Simulation summary

SrNpO3 (Imma) | r2SCAN+U | formation enthalpy -3.4 eV/atom
Cd5Pb2S6Se (R3m) | r2SCAN | formation enthalpy -0.7 eV/atom
ZnSeO4 (I41/a) | r2SCAN+rVV10 | formation enthalpy -1.0 eV/atom [measured: ZnSeO4 (phase not stated): formation enthalpy -674 kJ/mol]
KLa5Ti5O18 (R3) | PBEsol | formation enthalpy -3.3 eV/atom
Zr2VNi3 (R-3m) | HSE06 (remark: doubtful: it includes the strain energy of another functional's geometry) | formation enthalpy -0.2 eV/atom
ordered Hf1.5Ti0.5Cu (Amm2) | PET-OMat-S (machine-learned potential) | formation enthalpy -0.1 eV/atom
KSmO2 (I41/amd) | r2SCAN+rVV10 | formation enthalpy -2.8 eV/atom
Sr2CaPd8Pt (R-3m) | r2SCAN | formation enthalpy -0.6 eV/atom
A15 Nb3Sn (Pm-3n) | PET-OMATPES (a learned potential that was trained on r2SCAN), at its own relaxed structure and not DFT's | formation enthalpy -0.2 eV/atom [measured: NbSn0.3333 (alloy, Pm-3n): formation enthalpy -21.59 kJ/mol (298 K, Knudsen effusion mass spectrometry at high temperature)]
InAl3As3Bi (P3m1) | PBEsol | formation enthalpy -0.2 eV/atom
InScGaAl2N5 (Cm) | SG4 (remark: doubtful: it includes the strain energy of another functional's geometry) | formation enthalpy -0.9 eV/atom
K3TiCl6 (P21/c) | r2SCAN+U+rVV10 | formation enthalpy -2.2 eV/atom